Computed values

At the DFT (r2SCAN) level, CaCu2Ga3 (space group P6/mmm) shows a crystallographic density D$_{x}$ of 6.30 g/cc, an energy above the convex hull of competing phases of 18 meV/atom, a cohesive energy per atom of 3.41 eV per atom and a DOS at the Fermi level of 0.24 per eV per atom.

At the DFT (r2SCAN) level, Zr$_{4}$NbAl$_{3}$ intermetallic (space group I4/mcm) shows a net magnetization of 0.0 μB/atom.

According to DFT (r2SCAN), the platinum antimonide Pt$_{3}$Sb$_{2}$ (space group Ibam) has a shortest Pt–Sb bond length of 2.59 Å.

According to r2SCAN+rVV10, the cesium lead neptunium selenide Cs$_{3}$Pb$_{2}$NpSe$_{6}$ (space group C2/m) has a Np spin moment magnitude (with SOC) of 2.61 μB.

At the DFT (r2SCAN) level, Lu$_{2}$Ga intermetallic (space group I4/mmm) shows a volume per atom of 24 Å^3/atom.

At the DFT (r2SCAN) level, ScHf$_{2}$Ni$_{9}$ intermetallic (space group R$\bar{3}$m) shows a Ni–Ni nearest-neighbor distance of 2.36 Å, a shortest Hf–Ni bond length of 2.70 Å and a shortest Sc–Ni bond length of 2.76 Å.

At the DFT (r2SCAN) level, a random solid solution of Cu$_{2}$ZnGe$_{0.5}$Sn$_{0.5}$S$_{4}$ (space group I$\bar{4}$2m) shows a mean Ge–S NN distance of 2.27 Å and a mean Sn–S NN distance of 2.43 Å.

According to DFT (r2SCAN), Mg$_{2}$Cu$_{5}$Zn intermetallic (space group P4/mmm) has a L* value of 89, a CIE a* of 9, a CIE 1976 b* coordinate of 31 and a CIELAB chroma C* of 33.

According to r2SCAN+rVV10, amorphous As–Sb–Te–S (5 at.% As, 25 at.% Sb, 45 at.% Te and 25 at.% S) (remark: a learned potential made the glass) has a mass density ρ$_{m}$ of 5.17 g/cc.

According to r2SCAN+U, the calcium vanadium oxide Ca$_{4}$V$_{2}$O$_{9}$ (space group P$\bar{1}$) has an E$_{f}$ of -3.0 eV per atom.

At the DFT (r2SCAN) level, La$_{2}$ScAl$_{3}$ intermetallic (space group R$\bar{3}$m) shows a per-atom electron population of the occupied La(5d) states of 2.3, an E$_{F}$-referenced center of mass of the occupied La 5d partial DOS of -1.69 eV, a per-atom electron population of the occupied La(4f) states of 0.1, an E$_{F}$-referenced center of mass of the occupied La 4f partial DOS of -1.06 eV, a per-atom electron population of the occupied Sc(3d) states of 1.7 and an E$_{F}$-referenced center of mass of the occupied Sc 3d partial DOS of -1.21 eV.

At the OFR2 level, ErCu4Zn (space group F-43m) shows a density of states within about 0.2 eV of the Fermi energy of 0.907 states/eV per atom, a spin polarisation in the vicinity of the Fermi level of -47.43 % and a largest local magnetic moment (spin contribution) of 2.674 μB.

At the r2SCAN with HSE06 band edges level, a native S interstitial in cadmium zinc sulfide Cd$_{2}$ZnS$_{3}$ (space group Imm2) shows a double donor level (2+/1+) above E$_{v}$ of 0.19 eV, a double donor level (2+/1+) below E$_{c}$ of 2.18 eV, a donor level (1+/0) above E$_{v}$ of 0.48 eV and a donor level (1+/0) below E$_{c}$ of 1.88 eV.

At the r2SCAN with HSE06 band edges level, an O atom occupying a N lattice site in ordered Ga$_{0.125}$Al$_{0.875}$N (space group Cm) (4b lattice site, (x, y, z) = (0.15, 0.25, 0.17), growth limit where this defect forms most easily) shows a formation energy ΔE$_{f}$ with the Fermi level at the center of the bandgap of 0.50 eV.

At the r2SCAN with HSE06 band edges level, CaTi on amorphous ZrO2 (remark: a learned potential made the glass; doubtful) shows an E$_{F}$ − E$_{v}$ at the interface of 4.35 eV.

At the DFT (r2SCAN) level, La2Si3O9 (space group C2/m) shows a linear pressure coefficient of E$_{g}$ of 26.7 meV/GPa, a computed derivative of the band gap with respect to ln V of -4.35 eV, a computed logarithmic volume derivative of the minimum direct bandgap of -4.35 eV and a bulk modulus of 163 GPa.

At the DFT (r2SCAN) level, hcp Cd shows a Bader partial charge averaged over Cd sites of 0.00 e.

At the r2SCAN+rVV10 with HSE06 band edges level, a F atom occupying an O lattice site in α-SnO (space group P4/nmm) (growth conditions most conducive to defect formation) (remark: further charges may be stable) shows a defect formation energy ΔH$_{D}$,q (q = +1, E$_{F}$ = E$_{V}$) of 0.29 eV and a defect formation energy ΔH$_{D}$,q (q = 0, E$_{F}$ = E$_{V}$) of 0.55 eV.

According to r2SCAN+U, Li$_{3}$Fe$_{2}$HP$_{4}$O$_{14}$ (space group P$\bar{1}$) has a mean Bader basin volume V$_{Bader}$ of Li of 3.2 Å3, a mean Bader basin volume V$_{Bader}$ of Fe of 11.2 Å3, a mean Bader basin volume V$_{Bader}$ of H of 1.0 Å3, a mean Bader basin volume V$_{Bader}$ of P of 2.9 Å3 and a mean Bader basin volume V$_{Bader}$ of O of 16.1 Å3.

According to r2SCAN+rVV10 with HSE06 band edges, a NbRu(111) (P4/mmm) contact on AlN(10$\bar{1}$0) (P6$_{3}$mc), fit 2 (remark: this method failed a lab check: a barrier's change between two metals on one substrate) has an E$_{c}$ − E$_{F}$ at the interface of 2.74 eV and an E$_{F}$ − E$_{v}$ at the interface of 2.90 eV.

According to HSE06+D3(BJ), a Cl atom occupying a S lattice site (next to 3 Nb) in niobium platinum sulfide NbPtS$_{4}$ (space group P$\bar{3}$m1) (substituted fraction x = 1/16) has a density of states within about 0.4 eV of the Fermi energy of 0.254 states/eV per atom.

According to HSE06 + spin-orbit coupling, conduction electrons in Cu$_{2}$GaBSe$_{4}$ (space group I$\bar{4}$) has a peak relaxation-time-normalized power factor at room temperature of 4.0 ×10¹⁰ W/(m K² s), a peak relaxation-time-normalized power factor at 600 K of 16 ×10¹⁰ W/(m K² s) and a peak relaxation-time-normalized power factor at 900 K of 34 ×10¹⁰ W/(m K² s).

At the DFT (r2SCAN) level, YMgGa (space group P-62m) shows a mean Bader basin volume V$_{Bader}$ of Y of 18.2 Å3, a mean Bader basin volume V$_{Bader}$ of Mg of 8.0 Å3 and a mean Bader basin volume V$_{Bader}$ of Ga of 41.2 Å3.

At the DFT (r2SCAN) level, the copper iridium sulfide CuIrS$_{2}$ (space group C2/m) shows a distance to the convex hull of 79 meV/atom, a cohesive energy per atom of 4.59 eV per atom, a crystallographic density D$_{x}$ of 7.96 g/cc and a formation energy with SOC of -0.355 eV per atom.

At the DFT (r2SCAN) level, Ag2In (space group Cmcm) shows an elastic modulus c$_{44}$ of 27.5 GPa, an elastic modulus c$_{55}$ of 32.5 GPa and an elastic modulus c$_{66}$ of 20.9 GPa.

According to LDA+U, FeOI (space group P2/c) has a volume per atom of 20 Å^3/atom.

At the r2SCAN with HSE06 band edges level, a Se atom occupying a P lattice site in mercury lead phosphide HgPbP$_{14}$ (space group Pnma) (8d site (0.14, 0.05, 0.14)) (remark: further charges may be stable) shows a transition level (1+/1-) above E$_{v}$ of 1.48 eV and a transition level (1+/1-) below E$_{c}$ of 0.56 eV.

According to DFT (r2SCAN), HfFeRhAl intermetallic (space group F$\bar{4}$3m) has a lattice constant a of 6.114 Å, a crystallographic density D$_{x}$ of 10.59 g/cc and a mean distance to the closest neighbouring atom of 2.647 Å.

According to r2SCAN with hybrid band edges, the amorphous ZrO$_{1.71}$N$_{0.19}$/SiGe$_{3}$ heterojunction (remark: a learned potential made the glass; this method failed its lab check) has a conduction-band edge of the insulator above that of the semiconductor of 1.486 eV and a valence-band edge of the semiconductor above that of the insulator of 2.434 eV.

At the TM level, FeCo2Ge (space group P4/mmm) (+1.6% biaxial strain in the (001) plane, other dimensions held) shows a net magnetization of 1.4 μB/atom. When unstrained FeCo2Ge (Fm-3m) is measured, the net moment is 1.44 μB/atom.

According to DFT (r2SCAN), Nb6W (space group R-3) has a Fermi-level DOS including spin-orbit effects of 1.19 per eV per atom and an E$_{coh}$ with spin-orbit coupling of 6.53 eV per atom.

According to DFT (r2SCAN), the calcium bismuth copper sulfide CaBiCuS$_{3}$ (space group P2$_{1}$/m) has a one-dimensional rms displacement of Ca atoms at 298 K of 0.115 Å, a one-dimensional rms displacement of Bi atoms at 298 K of 0.107 Å, a one-dimensional rms displacement of Cu atoms at 298 K of 0.139 Å and a one-dimensional rms displacement of S atoms at 298 K of 0.104 Å.